According to PET-OMAD-S (machine-learned potential), In10PN (P2/m) (on the lattice of Y10PN) (remark: without LO-TO splitting) has an ω_max(Γ) of 311 cm⁻¹. According to r2SCAN, milotaite (PdSbSe) (remark: without LO-TO splitting) has an ω_max(Γ) of 190 cm⁻¹. According to r2SCAN, SrTb2O4 (Pnma) (remark: without LO-TO splitting) has an ω_max(Γ) of 616 cm⁻¹. According to PBEsol, Zr2MgIn (I4/mmm) (remark: without LO-TO splitting) has an ω_max(Γ) of 280 cm⁻¹. At the HSE06 level, RbSiH2 (C2) (remark: without LO-TO splitting) shows an ω_max(Γ) of 1939 cm⁻¹. At the r2SCAN level, L10 FeNi (P4/mmm) (remark: without LO-TO splitting) shows an ω_max(Γ) of 306 cm⁻¹. At the r2SCAN level, CuInTe2 (R3m) (remark: without LO-TO splitting) shows an ω_max(Γ) of 192 cm⁻¹. At the r2SCAN level, Li2LaScTe4 (P2/m) (remark: without LO-TO splitting) shows an ω_max(Γ) of 244 cm⁻¹. At the N12 level, ZnGeN2 (I-42d) (remark: without LO-TO splitting) shows an ω_max(Γ) of 757 cm⁻¹. As measured, ZnGeN2 (Pna21) has a highest zone-centre phonon of 785.9 cm⁻¹ (single crystal, polarized micro-Raman). At the r2SCAN level, BeGaAlSe4 (I-4) (+0.8% biaxial strain in the (001) plane) (remark: without LO-TO splitting) shows an ω_max(Γ) of 478 cm⁻¹. At the MACE-MPA-0 (machine-learned potential) level, Ga3AlAs2Sb2 (R3m) (+2% uniaxial strain along [1-100]) (remark: without LO-TO splitting) shows an ω_max(Γ) of 332 cm⁻¹. At the SevenNet-0 (machine-learned potential) level, Au3AgIn3Sn2 (C222_1) (remark: without LO-TO splitting) shows an ω_max(Γ) of 138 cm⁻¹.